First-principles data

Compound; Symmetry; Case; Method; Remark; Calculated band gap [eV]; experimental value
beta-NaFeO2-type MgSiN2; -; -; HSE06; -; 5.57; band gap = 5.6 eV (X-ray emission and absorption)
Hf6WSi (hafnium tungsten silicide); Pm-3; -; HSE06; -; 0.00; -
β-InSe; P63/mmc; -; r2SCAN+rVV10; -; 0.72; band gap = 1.34 eV (as the energy of the lowest free exciton, at 17 K, by optical absorption, on a single crystal)
RbNa2LiF4 (rubidium sodium lithium fluoride); Cmcm; -; HSE06; -; 8.49; -
intermetallic Ta5Ru; C2/m; -; r2SCAN; -; 0.00; -
intermetallic Mo2RhCo; Pmmm; +2.4% uniaxial strain along [001]; HSE06; -; 0.00; -
Pt6Ge3Si; Amm2; (010) surface, 5.2 Å film; HSE06; -; 0.00; -
CaIrO4; C2/c; -; HSE06; -; 1.25; -
intermetallic ZnAg; I41/amd; -; r2SCAN; -; 0.00; ZnAg (phase not stated): band gap = 0 eV (metallic, no gap)
Ge3O5(OH)2; C2; -; r2SCAN+rVV10; -; 3.06; -
NaTbS2; R-3m; -; HISS; doubtful: the k-points may have missed a band edge, or a crossing of bands; 3.51; -
intermetallic Ba2LaRh; P4/nmm; -; r2SCAN; -; 0.00; -
CuNiGe3O8; Cm; -; evGW0@r2SCAN; -; 4.31; -
Cu3PO4; P-3m1; -; r2SCAN; -; 0.73; -
BaLa2In2Se7 (barium lanthanum indium selenide); Pbam; -; vdW-DF-cx; -; 0.62; -
Ag2Ga2SSe3; C2; -; HSE06; -; 1.59; -